Formula & Symmetry & Case & Functional & Remark & Result & measured \\
\hline
Ru₃Rh & Pmm2 & - & r2SCAN meta-GGA & - & electronic DOS in a window of about ±0.2 eV centered on the Fermi energy 0.861 states/eV per atom; average Fermi velocity 5.249 10⁵ m/s; direction-averaged Drude plasma frequency 7.535 eV; direction-averaged ρλ 5.361 10⁻¹⁶ Ω m² & - \\
V₂Sn & I4/mmm & +2% equibiaxial strain in (100), other strain components zero & HSE06 hybrid DFT & without LO-TO splitting & highest phonon wavenumber at q = 0 (without LO–TO splitting) 284 cm-1 & - \\
Ba₅Ta₂O₁₀ & Cmc2₁ & - & r2SCAN meta-GGA & - & NLO coefficient d_powder 1.21 pm/V; largest nonlinear optical coefficient d with fundamental and second harmonic polarised in the same direction 1.71 pm/V; Miller's ratio 0.048 pm/V & - \\
CaScHf₄Pt₄Cu₂Sn₅Sb & P3m1 & - & r2SCAN meta-GGA & - & mass density 10.49 g/cc; energy relative to competing phases 34 meV/atom; cohesive energy (E_coh) 5.42 eV/atom & - \\
SrF₂ (111)/MgAl₂C₂ (0001) & - & - & r²SCAN+rVV10 with HSE06 band edges & - & E_v(film) - E_v(substrate) -6.93 eV; E_c(film) - E_c(substrate) -0.38 eV & - \\
Rb2Pt(H2O2)(CN)4 & C2/c & - & r2SCAN meta-GGA & - & K_0 16 GPa & - \\
Rh₁₂Ir₃Cu & P4/mmm & - & r2SCAN meta-GGA & - & formation energy per atom 0.0 eV/atom & - \\
NaCl-type ScS & - & - & DFT-LDA & - & average volume per atom 17 Å³ per atom & volume = 17.23 Å³/atom (diffraction) \\